| crystal | symmetry | system | method | calculated Eg^dir [eV] | measured |
|---|---|---|---|---|---|
| NaCl-type strontium monoselenide | - | - | WC | 2.630 | smallest direct gap = 4.47 eV (NaCl type, single crystal, 2 K, direct gap at X point) |
| Ga3AlP3As | Cm, No. 8 | - | DFT (LDA) | 1.167 | - |
| RbLiO (rubidium lithium oxide) | P4/nmm, No. 129 | - | PBEsol0 | 2.988 | - |
| rutile germanium(IV) oxide | - | +1.5% isotropic strain within the (001) plane | HSE06@PBE | 3.265 | unstrained GeO2 (rutile, P42/mnm): band gap = 4.68 eV |
| α-quartz silicon(IV) oxide | P3121, No. 152 | +3.6% [0001] uniaxial strain | PBE+D3 | 6.020 | unstrained SiO2 (P42/mnm): optical gap = 8.75 eV (single crystal, 290 K, optical absorption threshold) |
| calcium magnesium nitride (CaMg2N2) | P-3m1, No. 164 | - | DFT (LDA) | 2.412 | band gap = 3.25 eV (powder, optical reflectance) |
| rhombohedral germanium(II) telluride | - | P = 1 GPa | DFT-PBE | 0.661 | - |
| Mg3NF3 | Pm-3m | +2.4% biaxial strain in the (111) plane | GW (G0W0@PBE) | 5.960 | - |
| 3C-carborundum | - | - | PBE+D3 | 4.614 | smallest direct gap = 6.0 eV (3C, 298 K) |
| B2PSb | P-4m2, No. 115 | P = 2 GPa | GW (G0W0@PBEsol) | 1.153 | - |
| antifluorite dilithium sulfide | - | strained +3% in shear between [110] and [001] | revPBE | 3.988 | - |
| cubic BAs | F-43m | +3% biaxial strain in the (001) plane, other dimensions held | GW (G0W0@PBE) | 3.720 | unstrained BAs (F-43m): smallest direct gap = 4.12 eV (298 K, ellipsometry) |